Simulation summary

Calculations on CsCl-type CsAu [Pm-3m] (on the r2SCAN structure) with DD-RSH-CAM with spin-orbit coupling yield a calculated E_gap of 1.3 eV. Measurements on it find a band gap of 2.5 eV.

With r2SCAN, we obtain for Al4 Ir1 Si2 Sr1 [P4/mmm] a calculated E_gap of 0.0 eV.

Calculations on Co1 Cr2 [Fd3̄m] with WC yield a calculated E_gap of 0.0 eV.

Calculations on C2 Cr1 Cs1 O6 [R3̄] with HSE06 yield a calculated E_gap of 4.7 eV.

Calculations on Co1 Ga2 Mg1 Sr1 [P4/mmm] with HSE06 yield a calculated E_gap of 0.0 eV.

Calculations on Nb2 Ni3 P4 [C2/m] with r²SCAN+rVV10 yield a calculated E_gap of 0.0 eV.

With HSE06, we obtain for CsNaPtH2 [R3m] a calculated E_gap of 2.7 eV.

Calculations on Be1 O9 Si4 [Ccc2] with HSE06 yield a calculated E_gap of 7.6 eV.

With r²SCAN+U, we obtain for Cr1 F7 La1 [P2₁/c] a calculated E_gap of 1.2 eV.

Calculations on Li2ZnSe2 [P3m1] with G0W0 with spin-orbit coupling yield a calculated E_gap of 3.0 eV.

With HSE06, we obtain for Fr4HfS4 [I-42m] a calculated E_gap of 3.6 eV.

Calculations on Ca5Sb3F [I4/mcm] with r²SCAN+rVV10 yield a calculated E_gap of 0.8 eV.

Calculations on Rb2MgCl4 [I4/mmm] with HSE06 yield a calculated E_gap of 6.2 eV.

Calculations on Ca(H2PO2)2 [C2/c] with HSE06 yield a calculated E_gap of 7.1 eV.

With HSE06, we obtain for Ca1 Cl6 Li2 Pb1 [R3] a calculated E_gap of 5.2 eV.

With PBEsol, we obtain for Mn2NiIn3 [P4/mmm] (+2% biaxial strain in the (110) plane) a calculated E_gap of 0.0 eV.